Calculated properties

| Compound | Symmetry | Case | experiment | Functional | Remark | Result |
|---|---|---|---|---|---|---|
| HgMoCl<sub>6</sub> | P-1, No. 2 | - | - | hybrid DFT (HSE06) | - | computed band gap 1.72 eV |
| Zr<sub>2</sub>CrWTa<sub>4</sub>C<sub>8</sub> | P-1, No. 2 | +1.5% biaxial strain parallel to (001) | - | DFT (r2SCAN) | - | magnetic moment per atom 0.14 Bohr magnetons per atom |
| Hf<sub>2</sub>ZrCoCu<sub>2</sub>Al<sub>3</sub> | Amm2, No. 38 | - | - | DFT (r2SCAN) | - | shear modulus G 76.1 GPa; elastic modulus 194 GPa; Poisson's coefficient ν 0.28; density ρ 8.28 g/cm3; inverse volume compressibility 144 GPa; universal anisotropy index A^U 0.69 |
| β′-TiNi<sub>2</sub>Al | - | - | - | DFT (PBEsol) | - | lowest optical phonon frequency at Γ (imaginary shown as negative) 117.5 cm-1 |
| TiV<sub>5</sub>Au<sub>2</sub> | P-4m2, No. 115 | - | - | DFT (r2SCAN) | - | minimum V–V interatomic distance 2.43 angstrom; Ti–V nearest-neighbor distance 2.47 angstrom; V–Au nearest-neighbor distance 2.73 angstrom |
| Ba<sub>2</sub>PdAuAl<sub>6</sub> | R-3m, No. 166 | - | - | DFT (r2SCAN) | - | average Ba Bader charge 1.20 e; average Pd Bader charge -3.71 e; average Au Bader charge -2.73 e; average Al Bader charge 0.68 e |
| Ti<sub>2</sub>NbCo | - | (110)-oriented slab, ~8 Å thick, indexed on the ordered crystal's axes, outermost Co replaced by Fe | - | BEEF-vdW | - | D(E) averaged from about 0.2 eV below to about 0.2 eV above E<sub>F</sub> 0.991 states/eV per atom |
| Ti<sub>3</sub>MnIr<sub>2</sub> | P4/mmm, No. 123 | - | - | DFT (r2SCAN) | - | real dielectric function ε<sub>1</sub>(633 nm) 12; absorptive part ε<sub>2</sub> of the complex permittivity for 633 nm light 33 |
| KLu<sub>2</sub>NbO<sub>6</sub> | R3, No. 146 | - | - | hybrid DFT (HSE06) | without LO-TO splitting | maximum zone-center phonon frequency (no LO-TO splitting) 712 cm-1 |
| Sc<sub>2</sub>ZnSnO<sub>6</sub> | R3, No. 146 | +1% uniaxial strain parallel to [0001] | - | DFT (r2SCAN) | - | lowest optical phonon frequency at Γ (imaginary shown as negative) 107.3 cm-1; one-third of the trace of the high-frequency dielectric tensor 4.290; mean long-wavelength refractive index 2.071; refractive index difference n<sub>e</sub> − n<sub>o</sub> -0.042 |
| Fr<sub>8</sub>Sb<sub>2</sub>Te | Immm, No. 71 | - | - | r²SCAN+rVV10 | - | energy above the ground-state hull 0.0 meV per atom; density ρ 6.17 g/cm3; formation energy with SOC -0.690 eV per atom |
| Pd<sub>2</sub>TiTe<sub>3</sub> | P2<sub>1</sub>/m, No. 11 | - | - | r²SCAN+rVV10 | - | interband ε<sub>2</sub> averaged over 800–2500 nm 17 |
| SrGaAl | P4/nmm, No. 129 | - | - | DFT (r2SCAN) | - | absorption cross section per particle volume (C<sub>abs</sub>/V) for a small sphere immersed in water, 400 to 700 nm 12 μm²/μm³; absorption cross section per particle volume (C<sub>abs</sub>/V) for a small sphere immersed in water, 700 to 1350 nm 3.8 μm²/μm³ |
| beta-yttrium pyrosilicate | C2/m, No. 12 | temperature: 300 | thermal conductivity = 6.5 W/(m K) (polycrystal, 295 K, TDTR on single grains) | Boltzmann equation in r²SCAN | - | directionally averaged lattice thermal conductivity κ<sub>L</sub> at 300 K from the r2SCAN phonon BTE 8.42 W/(m·K); r2SCAN phonon thermal conductivity κ<sub>ph</sub> in the direction of poorest heat conduction at 300 K 6.23 W/(m·K); lattice thermal conductivity anisotropy κ<sub>max</sub>/κ<sub>min</sub> at 300 K (r2SCAN) 1.7; mean phonon Γ/ω (r2SCAN, 300 K) 1.7 %; fractional contribution of intermode tunnelling to κ<sub>ph</sub> at T = 300 K from the phonon Boltzmann equation in r2SCAN 3.41 % |
| CaHfIr<sub>2</sub> | P4/mmm, No. 123 | - | - | DFT (PBEsol) | - | formation energy per atom -0.65 eV per atom |
| BeZn<sub>2</sub>SeTe<sub>2</sub> | P3m1, No. 156 | - | - | DFT (PBEsol) | - | Debye temperature derived from elastic moduli 267.2 K |
| Sn<sub>6</sub>SiGe<sub>5</sub> | Cm, No. 8 | - | - | DFT (r2SCAN) | - | density ρ 5.375 g/cm3; mean nearest-neighbour distance 2.538 angstrom; unit-cell edge length a 7.495 angstrom; unit-cell parameter b 12.89 angstrom; c-axis lattice parameter 7.498 angstrom; cell angle beta (conventional cell) 109.7 deg |
| Mg<sub>3</sub>Cu<sub>2</sub> | R-3, No. 148 | - | - | DFT (r2SCAN) | - | Cu 3d projected DOS at the Fermi level (states/eV per Cu atom) 0.054 |
| CuSiO3·H2O | R-3 | - | formation enthalpy = -324.8 kcal/mol for CuSiO3(H2O) (dioptase) | DFT (r2SCAN) | - | formation energy per atom -1.70 eV per atom |
| ScRhGe | Pnma | - | - | DFT (r2SCAN) | metallic, and in good metals electrons carry most of the heat | bulk modulus divided by modulus of rigidity 2.21; v<sub>l</sub> 5.66 km/s; transverse wave speed c<sub>T</sub> 3.01 km/s; Debye velocity 3.36 km/s; Debye characteristic temperature 392 K; minimum lattice thermal conductivity 1.0 W/(m·K) |
| CGe<sub>3</sub>Si<sub>6</sub> | Imm2, No. 44 | - | - | PET-OMAD-S (machine-learned potential) | without LO-TO splitting | maximum zone-center phonon frequency (no LO-TO splitting) 535 cm-1 |
| Ba<sub>4</sub>Sb<sub>2</sub>O(101) (I4/mmm) with a SrMg<sub>2</sub>Sb<sub>2</sub>(0001) (P-3m1) overlayer | - | - | - | r²SCAN+rVV10 with HSE06 band edges | - | valence-band offset (SrMg<sub>2</sub>Sb<sub>2</sub> minus Ba<sub>4</sub>Sb<sub>2</sub>O) -0.225 eV; conduction-band offset (SrMg<sub>2</sub>Sb<sub>2</sub> minus Ba<sub>4</sub>Sb<sub>2</sub>O) 0.113 eV |
| Cs<sub>2</sub>K<sub>3</sub>CuAs<sub>2</sub> | P6<sub>3</sub>/mmc, No. 194 | - | - | r²SCAN+rVV10 | - | electron effective mass 0.31 m0 |
| Sr<sub>4</sub>Mg<sub>3</sub>Ga<sub>2</sub> | C2/m, No. 12 | - | - | DFT (r2SCAN) | - | CIE 1976 lightness 82; a* (CIELAB colour) -2; color parameter b* 7; CIELAB chroma 7 |
| Mo<sub>2</sub>Rh<sub>4</sub>Pt<sub>3</sub> | C2/m, No. 12 | - | - | DFT (r2SCAN) | - | Mo 4d projected DOS at the Fermi level (states/eV per Mo atom) 1.07; Rh 4d projected DOS at the Fermi level (states/eV per Rh atom) 1.07; Pt 5d projected DOS at the Fermi level (states/eV per Pt atom) 0.65 |
| Cmcm NbB(010) on R-3m KDyS2(10-14) | - | - | - | r²SCAN+rVV10 with HSE06 band edges | this method failed a lab check: a barrier's change between two metals on one substrate; 4f levels left out | n-type Schottky barrier height 0.46 eV; p-type Schottky barrier height 2.70 eV |
| BiAlO<sub>4</sub> | Cmmm, No. 65 | - | - | DFT (r2SCAN) | - | averaged LO-phonon energy E<sub>LO</sub> 71 meV |
| HfMnNi6 | P63/mmc | - | - | DFT (r2SCAN) | - | Drude plasma energy ħΩ_p 3.61 eV; √⟨v_F²⟩ 3.00 ×10⁵ m/s; product of electrical resistivity ρ and carrier mean free path λ 13.6 ×10⁻¹⁶ Ω m²; minimum plasma frequency 3.43 eV; maximum plasma frequency 3.94 eV; ρλ along the most favorable axis 12.0 ×10⁻¹⁶ Ω m² |
| Rb<sub>2</sub>BeMnS<sub>4</sub> | Fddd, No. 70 | - | - | r²SCAN+rVV10 shifted to the HSE06 gap | - | computed absorption onset relative to the band gap 0.10 eV; direct absorption onset at α = 10 μm⁻¹ 1.86 eV; η<sub>max</sub> of an ideal 0.5 μm thick solar cell (direct transitions only) 28.4 % |
| MnAlBr<sub>6</sub> | C2/m, No. 12 | - | - | r²SCAN+U+rVV10 | - | Mn 3d electron count per atom (filled states) 5.2; mean energy of the filled manganese 3d states measured from the valence band edge -3.91 eV; Al 3p electron count per atom (filled states) 1.7; Br 4p electron count per atom (filled states) 5.3; mean energy of the filled bromine 4p states measured from the valence band edge -2.01 eV |
| HfH2S2 | C2/m | - | - | r²SCAN+D3(BJ)-ATM | - | computed band gap 1.59 eV |
| Cs<sub>2</sub>CuCl<sub>7</sub> | I4/mmm, No. 139 | - | - | r²SCAN+rVV10 | - | Cs 5p electron count per atom (filled states) 6.0; mean energy of the filled cesium 5p states measured from the valence band edge -6.10 eV; Cu 3d electron count per atom (filled states) 9.3; mean energy of the filled copper 3d states measured from the valence band edge -2.64 eV; Cl 3p electron count per atom (filled states) 5.4; mean energy of the filled chlorine 3p states measured from the valence band edge -1.68 eV |